tetragonal spinel Mn₂O₄Zn | GGA-PBE | theoretical VBM–CBM gap 0.93 eV; vs lab value: band gap = 1.7 eV (spinel, p-type)
BaO [P6₃/m, hexagonal] | HSE06 | theoretical VBM–CBM gap 2.43 eV; vs lab value: BaO (rocksalt, Fm-3m): band gap = 4.0 eV
half-Heusler MnPdTe | r²SCAN | theoretical VBM–CBM gap 0.00 eV
GeHfTe₃ [Pnma, orthorhombic] | HSE06 | theoretical VBM–CBM gap 0.55 eV
stannite CuInMn₂Se₄ | GGA-PBEsol | theoretical VBM–CBM gap 0.80 eV
Ag₃FrK₂Sb₂ [R-3m, rhombohedral] | r²SCAN | theoretical VBM–CBM gap 1.35 eV
MgP₄Si₂Zn [I-4, tetragonal] | r²SCAN+rVV10 | theoretical VBM–CBM gap 1.54 eV
C5H5N2NaO4 [P-1] | HSE06 | theoretical VBM–CBM gap 2.58 eV
CuF₄Sr [I4/mcm, tetragonal] | r²SCAN+U | theoretical VBM–CBM gap 3.72 eV
CdGeO₄Zn [Imma, orthorhombic] | evGW0@PBEsol | theoretical VBM–CBM gap 2.14 eV
2H-YCuO2 [P63/mmc], -1% biaxial strain in the (0001) plane | GW (G₀W₀@r²SCAN) | theoretical VBM–CBM gap 3.66 eV; vs lab value: unstrained YCuO2 (phase not stated): optical gap = 3.5 eV
CdTe₂Zn [Pmm2, orthorhombic], ε_biax = +2% in the (001) plane | GW (G₀W₀@r²SCAN) | theoretical VBM–CBM gap 1.80 eV
S₄Tm₃ [Cmmm, orthorhombic] | r²SCAN (remark: 4f levels left out) | theoretical VBM–CBM gap 0.00 eV
CaO₂PbS [P4mm, tetragonal] | HSE06 (remark: doubtful) | theoretical VBM–CBM gap 0.38 eV
NaLi2RhCl6 [R3] | r²SCAN | theoretical VBM–CBM gap 2.13 eV
IrO₆Y₃ [R-3, rhombohedral] | HSE06 | theoretical VBM–CBM gap 3.85 eV
La2RuGe [P21/m] | HSE06 | theoretical VBM–CBM gap 0.00 eV
AlLa₃S₆ [Cmc2₁, orthorhombic] | HSE06+D3 | theoretical VBM–CBM gap 3.01 eV
KSe₃YZn [Cmcm, orthorhombic] | HSE06 | theoretical VBM–CBM gap 3.01 eV
Br₃K₅O₂Rb₂ [I4/mmm, tetragonal] | HSE06 | theoretical VBM–CBM gap 2.15 eV
AgCuGeHgS₄ [I-4, tetragonal] | HSE06 | theoretical VBM–CBM gap 1.04 eV
Al₄LaNd₃O₁₂ [R32, rhombohedral] | r²SCAN (remark: 4f levels left out) | theoretical VBM–CBM gap 4.65 eV
Co₄MgS₈Zn [F-43m, cubic] | r²SCAN | theoretical VBM–CBM gap 1.08 eV
BCl₃ [P6₃/m, hexagonal] | HSE06 | theoretical VBM–CBM gap 5.91 eV
C₇Si₄Ti₃ [R3m, rhombohedral], ε_biax = +2% in the (10-10) plane | HSE06 | theoretical VBM–CBM gap 1.27 eV
CeK₃Np₂O₉ [Cm, monoclinic] | HSE06 | theoretical VBM–CBM gap 2.74 eV
BiI₃Sr₃ [Pm-3m, cubic] | HSE06 | theoretical VBM–CBM gap 1.85 eV
Se₄SrZr₂ [Cmcm, orthorhombic] | r²SCAN+rVV10 | theoretical VBM–CBM gap 0.00 eV
LaYV2O8 [I-4] | AM05 | theoretical VBM–CBM gap 2.83 eV
N₄NbSi₂ [R3m, rhombohedral] | r²SCAN | theoretical VBM–CBM gap 0.00 eV
MoRu₆Sc₅ [Immm, orthorhombic] | r²SCAN | theoretical VBM–CBM gap 0.00 eV
MgMoO₆Sr₂ [C2/m, monoclinic] | HSE06 | theoretical VBM–CBM gap 3.54 eV; vs lab value: MgMoO6Sr2 (I4/m): band gap = 2.7 eV (powder, diffuse reflectance)